Sc₂Co₂Al [Immm, No. 71] by r²SCAN → ΔHf -0.37 eV/atom
Cs₂SnP₂Se₆ [P2₁/c, No. 14] by HSEsol → ΔHf -0.69 eV/atom
NbCo₂Cu [P4/mmm, No. 123] by OFR2 → ΔHf -0.08 eV/atom
NiCu3 [P4/mmm] by HSE06 (remark: doubtful: it includes the strain energy of another functional's geometry) → ΔHf 0.08 eV/atom
hexagonal hafnium diboride by TPSS → ΔHf -1.08 eV/atom [lab value: formation enthalpy -335.98 kJ/mol (AlB2 type, 298 K)]
Cd₂Zn₂TeS₃ [Cm, No. 8] by PBEsol+D3(BJ) (remark: doubtful: it includes the strain energy of another functional's geometry) → ΔHf -0.59 eV/atom
Sc2Mg2Co [I4/mmm] by r²SCAN → ΔHf -0.19 eV/atom
B2 CoAl [Pm-3m] by WC → ΔHf -0.62 eV/atom [lab value: formation enthalpy -26.4 kcal/mol (298 K)]
Ca3GaAs3 [Pnma] by r²SCAN → ΔHf -1.21 eV/atom
RhSeI [P2₁/m, No. 11], freestanding sheet, 1L by r2SCAN+D3(BJ) → ΔHf -0.47 eV/atom
Ta₇B₂ [C2/m, No. 12] by r²SCAN → ΔHf -0.27 eV/atom
LiIn4Se5 [I4/m] by r²SCAN → ΔHf -0.73 eV/atom
H₄SnNCl₃ [R3, No. 146] by PBEsol → ΔHf -0.81 eV/atom
BaPd₆In₁₂ [R3̄m, No. 166] by r²SCAN → ΔHf -0.49 eV/atom
Ce₂Mn₃Cu₉As₇ [P6̄, No. 174] by r²SCAN → ΔHf -0.47 eV/atom
CsRb₃K₄Br₈ [R3̄m, No. 166] by r2SCAN+rVV10 → ΔHf -1.98 eV/atom
orthorhombic perovskite strontium metaplumbate by PBE+D3 → ΔHf -1.81 eV/atom [lab value: formation enthalpy -1.968 eV/atom (powder, 298.15 K, isoperibol solution calorimetry in 6M HCl)]
LaInPO [R3̄m, No. 166] by r²SCAN → ΔHf -2.05 eV/atom
LaY₂Mn₄Sn₄ [Immm, No. 71] by PET-OMat-S (machine-learned potential) → ΔHf -0.34 eV/atom
Cs3SnPSe7 [P-1] by r2SCAN+rVV10 → ΔHf -0.86 eV/atom
Sr₃HfO₅ [P1̄, No. 2] by r²SCAN → ΔHf -3.30 eV/atom
Ba₂BiMnTe₅ [Cmc2₁, No. 36] by r2SCAN+rVV10 → ΔHf -1.11 eV/atom
K2YO6I [Fm-3m] by HSE06 → ΔHf -1.73 eV/atom
BaHf(AsO₄)₂ [P3̄, No. 147] by r²SCAN → ΔHf -2.40 eV/atom
SrDy2Al2O7 [I4/mmm] by r²SCAN → ΔHf -3.58 eV/atom
UBC (uranium boron carbide) [Cmcm, No. 63] by HSE06 (remark: doubtful: it includes the strain energy of another functional's geometry) → ΔHf -0.57 eV/atom
RbZnO [Immm, No. 71] by r2SCAN+rVV10 → ΔHf -1.19 eV/atom
La2Co3ZnGe4 [P-4m2] by r²SCAN → ΔHf -0.49 eV/atom
Rb₂TeO₃ (rubidium tellurite) [P3̄, No. 147] by HSE06 → ΔHf -1.47 eV/atom
WMo₃TiC₅ [Amm2, No. 38] by MS-PBEl (remark: doubtful: it includes the strain energy of another functional's geometry) → ΔHf -0.08 eV/atom
SrN₃Cl [P2₁/m, No. 11] by LDA (remark: doubtful: it includes the strain energy of another functional's geometry) → ΔHf -1.18 eV/atom
TaNiSi3 [Cmmm] by r²SCAN → ΔHf -0.16 eV/atom